Computed values

formula & symmetry & case & theory & remark & result & experimental value \\
\hline
CuAl₂ intermetallic & Pnma, #62 & - & r2SCAN & - & mean Bader atomic volume of copper 23.8 Å3; mean Bader atomic volume of aluminum 10.0 Å3 & - \\
Ag6UF12 & R-3 & - & r2SCAN & - & zz component of the Ag electric-field-gradient tensor in its principal axis system -4.34 ×10²¹ V/m²; ηQ(Ag) 0.88 & - \\
TiBC & P6₃/mmc, #194 & - & PBEsol & without LO-TO splitting & ω_max(Γ) 962 cm^-1 & - \\
sodium boride (Na₃B₂₀) & Cmmm, #65 & - & r2SCAN & - & average phonon frequency of the Na atoms 161 cm^-1; average phonon frequency of the B atoms 677 cm^-1 & - \\
La₂CoGeO₆ & P2₁/c, #14 & - & r2SCAN+U & - & formation enthalpy -2.83 eV per atom & - \\
manganese chromium bromide (MnCrBr₆) & C2/m, #12 & - & r2SCAN+U+rVV10 & - & average Mn Bader charge 1.39 e; average Cr Bader charge 1.48 e; average Br Bader charge -0.48 e & - \\
scandium indium aluminum nitride (Sc₂InAl₃N₆) & P3̄m1, #164 & - & PBEsol & without LO-TO splitting & ω_max(Γ) 734 cm^-1 & - \\
Pd₄Cu₃Al intermetallic & I4/mmm, #139 & - & r2SCAN & - & real part of the dielectric constant at a wavelength of 633 nm -9.7; imaginary part of the dielectric function at 633 nm 18 & - \\
lanthanum silicide (La₄Si₇) & C2/m, #12 & neutral lanthanum-site vacancy, under La-rich conditions, 8j site with fractional coordinates 0.14, 0.25, 0.37 & r2SCAN & - & unrelaxed defect formation energy 3.59 eV & - \\
(TaₓNb₁₋ₓ)₂O₅ (x = 0.75) & C2/c, #15 & random-alloy phase & r2SCAN & - & formation enthalpy -3.04 eV per atom & - \\
tantalum vanadium cobalt antimonide (TaVCo₂Sb₂) & P4̄m2, #115 & - & rSCAN & - & net magnetization 0.33 μB/atom & - \\
Hg₂SSe(110) & I4̄2d, #122 & 6.4 Å thick layer & PBEsol+D3(BJ) & - & surface electron affinity 4.67 eV & - \\
CdRuCl6 & C2/m & - & r2SCAN+rVV10 & - & zz component of the Cd electric-field-gradient tensor in its principal axis system -5.24 ×10²¹ V/m²; ηQ(Cd) 0.11; zz component of the Ru electric-field-gradient tensor in its principal axis system -20.8 ×10²¹ V/m²; ηQ(Ru) 0.00; Ru quadrupolar coupling magnitude 232 MHz; maximum ruthenium nuclear quadrupole resonance (NQR) frequency 69.6 MHz & - \\
GdBiSe3 & R3m & - & r2SCAN+rVV10 & - & volume 29.0 Å3/atom & - \\
cinnabar (HgS) & P3221 & - & r2SCAN & without LO-TO splitting & ω_max(Γ) 344 cm^-1 & highest zone-centre phonon 347.6 cm⁻¹ (cinnabar, powder, Raman spectroscopy) \\
iridium thallium aluminum boride (Ir₄Tl₄AlB) & C2/m, #12 & - & r2SCAN & - & theoretical E_gap 0.00 eV & - \\